Calculated properties

| formula | space group | case | theory | remark | result | experiment |
|---|---|---|---|---|---|---|
| Sr12Sn4N3 | P4/mmm | - | DFT (r2SCAN) | - | net spin magnetic moment including spin–orbit interaction 0.96 μB per formula unit | - |
| AgInTe2 | I-42d | - | dielectric-dependent hybrid r2SCAN | - | calculated Eg^SOC 0.95 eV | band gap = 0.96 eV |
| GaZnCuSe3 | Cm | point defect V_Zn | r2SCAN with HSE06 band edges | further charges may be stable | (-2/-1) thermodynamic transition level above the valence band edge 0.62 eV; (-2/-1) thermodynamic transition level below the conduction band edge 0.57 eV | - |
| Cd5P3O12Cl | P63/m | - | DFT (r2SCAN) | - | number of 3p electrons per chlorine atom in filled states 5.7; mean energy of the filled chlorine 3p states measured from the valence band edge -2.04 eV | - |
| NaLiMgSi | F-43m | - | r2SCAN + SOC | - | valence-band split-off energy 0.031 eV; energy separation of the spin-split valence bands 0.00 meV; spin-orbit-induced spin splitting in the conduction band 0.00 meV | - |
| Al2CaSr2As4 | C2/m | electron carriers | r2SCAN + SOC | The undoped crystal's own electrons and holes change the coefficient by 10 μV/K or more up to 10¹⁸ per cm³ at 600 K and up to 10¹⁹ at 900 K, and the second set's often at heavier doping and lower temperature too. Those values hang on the gap, and on giving electrons and holes the same relaxation time. r2SCAN usually makes a gap too narrow. HSE06 gives these bands a gap of 0.78 eV | highest power factor normalised by the relaxation time at 300 K with a Seebeck coefficient of magnitude no less than 100 microvolts per K 4.9 ×10¹⁰ W/(m K² s); highest power factor normalised by the relaxation time at 600 K with a Seebeck coefficient of magnitude no less than 100 microvolts per K 18 ×10¹⁰ W/(m K² s) | - |
| Sr8Si11 | Imm2 | - | DFT (r2SCAN) | - | mean Bader charge on strontium atoms 1.31 e; mean Bader charge on silicon atoms -0.95 e | - |
| Mg3SbN | R-3m | - | hybrid DFT (HSE06) | - | calculated energy band gap 1.4 eV | Mg3SbN (Pm-3m): smallest direct gap = 1.3 eV (film, 295 K, optical absorption onset) |
| NiPdCo | Imm2 | biaxial ε∥ = +0.8%, (001) plane | DFT (PBEsol) | - | atomic volume 12 Å3/atom | - |
| Zr6PtSb2 | P31m | Pb substituting for Sb, 1 in 12 | DFT (r2SCAN) | - | density of electronic states g(E) within roughly 0.4 eV on either side of the Fermi level 0.678 states/eV per atom | - |
| Bi2CdSrRb2 | P-4m2 | - | hybrid DFT (HSE06) | - | calculated energy band gap 0.5 eV | - |
| MgO2H2(0001)/B6P(01-12) stack | - | - | r2SCAN+rVV10 with HSE06 band edges | - | barrier height for holes going from MgO2H2 to B6P 0.772 eV; barrier height for electrons going from B6P to MgO2H2 4.11 eV | - |